Calculated properties

## C6H3Cl2OTl (P2_1/c, no. 14), O-site N
DD-RSH-CAM results
ε(0/-1) − Ev: 2.53 eV
Ec − ε(0/-1): 2.41 eV

## LiPr2IrO6 (P2_1/c, no. 14)
r²SCAN results
remark: 4f levels left out
energy above the hull (EAH): 0.0 meV per atom
density: 7.85 g/cm^3
total moment (4f moments not included): 0.00 μB per formula unit
spin-orbit-corrected formation energy per atom: -2.513 eV per atom

## BaCu2SnSe4 (Ama2)
a search for surface states (r²SCAN) results
remark: may differ on a face or cut of like energy
calculated energy range of the band gap covered by surface states: 0.76 eV

## Ba4MnSb3O12 (Im-3m, no. 229)
r²SCAN+U results
vibrational free energy at 50 K: 48 meV per atom
vibrational free energy at 100 K: 46 meV per atom
vibrational free energy at 200 K: 33 meV per atom
vibrational free energy at 298 K: 11 meV per atom
vibrational free energy at 600 K: -96 meV per atom
vibrational free energy at 1000 K: -295 meV per atom

## ZnSe (R3m)
HSE results
high-frequency dielectric constant ε∞: 5.99
refractive index: 2.45
birefringence Δn: 0.014
reflectance R (hν < Eg): 0.176
electronic polarizability: 6.78 Å³ per formula unit
experimental value: ZnSe (F-43m): electronic permittivity = 5.9, refractive index = 2.62 (average index, visible)

## AgZnAsS3 (Cc, no. 9)
r²SCAN results
volume: 21 A^3/atom

## Zr2Pt2SnSi (R3m, no. 160)
HSEsol results
calculated minimum direct band gap: 1.832 eV

## Zn2GaPN4 (Pc, no. 7)
r²SCAN results
calculated energy gap: 3.0 eV

## MgZn3Al3 (P6_3/m, no. 176)
r²SCAN results
electric field gradient Vzz at Mg: -0.36 ×10²¹ V/m²
(Vxx − Vyy)/Vzz at the Mg site: 0.00
Mg quadrupolar coupling constant CQ (absolute value): 1.74 MHz
highest NQR transition frequency for Mg: 0.521 MHz
electric field gradient Vzz at Zn: 2.33 ×10²¹ V/m²
(Vxx − Vyy)/Vzz at the Zn site: 0.38

## Rb2NaLiSe2 (P-4m2, no. 115)
M11 results
calculated minimum direct band gap: 7.400 eV

## Pt2B (P6_3/mmc, no. 194), (0001)-oriented surface, top layer Pt, then B
r²SCAN results
E_vac − EF: 5.3 eV

## CoFeRhO4 (P4_122, no. 91)
r²SCAN+U results
calculated lowest direct bandgap: 1.40 eV

## Mg2CuAu (Fm-3m, no. 225)
r²SCAN results
real part of the dielectric function at 633 nm: -23
dielectric loss factor ε″ at 633 nm wavelength: 25

## MnAlSn (Pnma)
PET-OMat-S (machine-learned potential) results
minimum optical phonon frequency ω_min at the Γ point (imaginary modes negative): 85.76 cm-1

## CdZnIn4O8 (R3m, no. 160)
HSE results
calculated energy gap: 2.1 eV

## KBePO4 (Pna21), interstitial O
r²SCAN with HSE06 band edges results
zero-phonon line energy E_ZPL for capture of an electron by the defect with charge 0: 3.84 eV
lattice relaxation energy for electron capture by the 0 charge state: 4.47 eV

## MgBeS2 (I-42d, no. 122), (1 1 0)-oriented surface, top layer S, then MgBe, from the bulk band edges
HSE results
valence band maximum below the vacuum level: 6.9 eV

## HoHg(100) (Pm-3m)/V2O5(001) (P2_1/m) junction
r²SCAN+rVV10 results
shortest film–substrate distance: 2.23 Å
interface dipole potential step ΔV: -3.76 eV

## 2H-TaTe2
r²SCAN+rVV10 results
minimum tantalum–tellurium bond distance d_min: 2.80 Å

## Y3Sb2S (Immm, no. 71)
r²SCAN+rVV10 results
450 nm reflectance: 35 %
550 nm reflectance: 34 %
633 nm reflectance: 31 %
650 nm reflectance: 31 %

## CaSb2F12 (P-1, no. 2), electron transport
HSE06+SOC results
Seebeck coefficient at 900 K and a carrier concentration of 1e+18 cm⁻³: -614 μV/K
Seebeck coefficient at 900 K and a carrier concentration of 1e+19 cm⁻³: -416 μV/K
Seebeck coefficient at 900 K and a carrier concentration of 1e+20 cm⁻³: -225 μV/K
Seebeck coefficient at 900 K and a carrier concentration of 1e+21 cm⁻³: -66 μV/K

## Mg2SiSe4 (Pnma), Mg vacancy, site 4c at 0.23 0.25 0.49
r²SCAN with HSE06 band edges results
remark: further charges may be stable
emission FWHM at 300 K for electron capture in charge state -1: 0.37 eV

## V6Al2C (Immm, no. 71)
r²SCAN results
B0: 166 GPa

## BaHo2ZnO5 (Pnma, no. 62)
r²SCAN results
b-axis hole effective mass: 0.58 m_e
hole effective mass along a: 0.95 m_e
effective hole mass along the crystallographic c axis: 11 m_e